Simulation summary

MACE-MPA-0 (machine-learned potential) run on Ta2Os (No. 164) finished: elastic tensor component C44 = 84.44 GPa, Poisson's ratio (Voigt–Reuss–Hill average) = 0.369, longitudinal wave speed cL in a polycrystal = 4.819 km s⁻¹, S-wave velocity of the polycrystalline material = 2.197 km s⁻¹, Debye characteristic temperature from elastic data = 288.3 K
r2SCAN run on RbCdHfF7 (No. 63) finished: electron effective mass along c = 0.58 m0, electron mass parallel to the a-axis = 0.59 m0, me* along b = 0.62 m0
r2SCAN run on Sc3TaRu4 (No. 139) finished: shear modulus μ = 88 GPa, E = 226 GPa
r2SCAN run on ScWN3 (No. 11) finished: calculated E_gap = 1.84 eV
r2SCAN run on Pd14GaAl (P4/mmm) finished: mean Bader effective charge QB of Pd = -0.18 e, mean Bader effective charge QB of Ga = 0.73 e, mean Bader effective charge QB of Al = 1.84 e
r2SCAN+rVV10 run on AgCuAl2Te4 (No. 82) finished: density = 5.34 g/cc, energy relative to the most stable decomposition products = 7 meV atom⁻¹, cohesive energy (E_coh) = 3.49 eV per atom
r2SCAN run on Na2Zn9Al8 (No. 166) finished: density = 4.50 g/cc, cohesive energy (E_coh) = 2.34 eV per atom, DOS at EF = 0.283 per eV per atom
r2SCAN run on Ti2RhIrSb2 (Pm), 193Ir Mössbauer spectrum finished: site-averaged isomer shift δIS (rel. to Ir metal) = 0.59 mm/s
BEEF-vdW run on Pd8Ga6SnGe (R3), +1% biaxial strain in the (0001) plane finished: average volume per atom = 16.3 Å3/atom
r2SCAN-L run on InGa2AlSb2As2 (Amm2) finished: average volume per atom = 27.3 Å3/atom
r2SCAN run on Ca12Hf5GeO24 (No. 10) finished: shear modulus μ = 76 GPa, E = 192 GPa
r2SCAN+rVV10 run on Ba2Y3S6 (C2/m) finished: enthalpy of formation = -2.42 eV per atom
r2SCANh run on CdIn4As4Se (No. 160) finished: average volume per atom = 28.3 Å3/atom
HSE06 run on CaNb2O4 (No. 60) finished: calculated E_gap = 2.20 eV
r2SCAN run on KNpB12 (No. 225) finished: B–B nearest-neighbor distance = 1.68 Å, shortest K–B distance = 3.06 Å, shortest Np–B distance = 3.06 Å
revTPSS run on MnPt (P4/mmm) finished: length of lattice vector a = 2.773 Å, unit-cell parameter c = 3.675 Å [lab value: a = 2.827, c = 3.669 Å (diffraction)]
HISS run on TaO (No. 166), at 4 GPa finished: minimum optical phonon frequency ω_min at the Γ point (imaginary modes negative) = 244.2 1/cm
r2SCAN run on Ta3Mo13 (No. 38) finished: optical dielectric constant (real part, 633 nm) = -0.95, ε″(633 nm) = 28
r2SCAN run on BaMoO4 (No. 141) finished: S-wave velocity of the polycrystalline material = 1.724 km s⁻¹, Debye characteristic temperature from elastic data = 217.2 K [lab value: BaMoO4 (I41/a): Debye temperature 295 K (calorimetric, relaxation calorimetry at very low temperatures)]
r2SCAN run on InN (No. 216), point defect Cr(In), 1 in 16 finished: length of lattice vector a = 4.970 Å, average distance from the dopant site to its 4 nearest neighbors = 1.899 Å, relative change in volume per atom = -1.748 %
r2SCAN+rVV10 run on amorphous Zr65Ba19Ti16 oxide (remark: a learned potential made the glass) finished: minimum thermal conductivity κ_min at 300 K from the Cahill model = 0.92 W/m-K, high-T Cahill-Watson-Pohl minimum thermal conductivity = 1.0 W/m-K, speed of sound (longitudinal) = 5.24 km s⁻¹, transverse elastic wave velocity = 2.75 km s⁻¹
r2SCAN run on NaZn2GaS4 (No. 121) finished: energy offset between the first and second valence bands = 0.05 eV
r2SCAN+rVV10 run on stannite Ag2CdSnS4 finished: max. phonon frequency = 359 1/cm, highest LO phonon frequency at Γ = 357 1/cm, ⟨ωph⟩ = 170 1/cm, θD (from mean phonon frequency) = 327 K, max. phononic bandgap width = 66 1/cm, E_ZPE = 31.7 meV atom⁻¹
r2SCAN run on Fe4CoIrSi2 (No. 115) (remark: metallic, and in good metals electrons carry most of the heat) finished: Pugh's ratio B/G = 2.40, longitudinal acoustic velocity = 6.07 km s⁻¹, shear-wave speed cs = 3.14 km s⁻¹, Debye-averaged speed of sound = 3.52 km s⁻¹, characteristic Debye temperature Θ = 464 K, minimum lattice contribution to the thermal conductivity = 1.3 W/m-K